Computed values

BaGa2SnSe6 (P1) by r2SCAN, of the electrons alone, at long wavelengths => refractive index (RI) 2.535, birefringence 0.152
Na3VO4·3H2O (R3) by DFT-HSE06 => calculated minimum direct energy gap 5.73 eV
BeF2 (P6222) by DFT-PBE (remark: doubtful: it includes the strain energy of another functional's geometry) => energy relative to the P3121 phase 31.32 meV atom⁻¹
Nb(BF4)F4 (P2/c) by DFT-r2SCAN => magnetic moment per atom 0.00 Bohr magnetons per atom
1T-SnSSe, +1% biaxial strain in the (0001) plane by DFT (LDA) => wavenumber of the lowest-lying optical phonon at the Brillouin zone centre (negative if imaginary) 152.0 cm-1
In3GaTe4 (I422) by DFT-PBE => ΔEf -0.25 eV atom⁻¹
Cs2S2 (Immm) by DFT-r2SCAN => cell volume per atom 43.1 Å3/atom; vs experiment: volume = 43.97 Å³/atom (diffraction)
YIF (P4/nmm) by rev-vdW-DF2 => ρ_calc 5.71 g cm⁻³, energy above the lowest-energy combination of other phases 253 meV atom⁻¹
ZnSe, +0.75% biaxial strain in the (001) plane by DFT-PBE => directionally averaged hole effective mass (harmonic mean) 0.216 m0, strain-induced change in total energy 0.466 meV atom⁻¹, mean in-plane stress (negative in compression) 0.547 GPa; vs experiment: unstrained ZnSe (F-43m): hole mass = 0.6 m_e (density-of-states)
ReIr (Pmma) by DFT-r2SCAN => ρ_calc 21.98 g cm⁻³, cohesive energy per atom 7.65 eV atom⁻¹, N(EF) 0.45 per eV per atom
Sr4ON2 (C2/m) by r2SCAN+rVV10 => ρ_calc 4.33 g cm⁻³, energy above the lowest-energy combination of other phases 66 meV atom⁻¹, cohesive energy per atom 4.21 eV atom⁻¹
GaAs, doped with 10^20.3 cm⁻³ Be and 10^18.2 cm⁻³ Te, grown at 600 °C with anion share 0.55 by VASP (PBEsol) => log₁₀ of the free-hole density nh in cm⁻³ 20.30, solid solubility as log10(atoms/cm³) 20.54, supersaturation (μ − μ_sat) -0.130 eV
PbSnSSe (R3m), (11-20)-oriented surface, 4.3 Å film by HSE03 => calculated direct band gap 1.936 eV
Rb3GdO3 (Cmcm) by DFT-r2SCAN => ΔEf -2.07 eV atom⁻¹
LiBO2 (Pna21) by DFT-r2SCAN => cell volume per atom 7.2 Å3/atom; vs experiment: LiBO2 (P21/c): volume = 9.26 Å³/atom (diffraction)
SrCdGe2O6 (R3) by a calculation of effective masses (r2SCAN on HSE06's structure, without spin-orbit coupling) => average hole effective mass 4.47 m0, electron DOS mass 0.28 m0, electron effective mass in the lightest direction 0.29 m0, m*e along the heaviest axis 0.29 m0, splitting between the lowest and next conduction bands at the conduction band minimum 4.10 eV, valence-band DOS effective mass 13.34 m0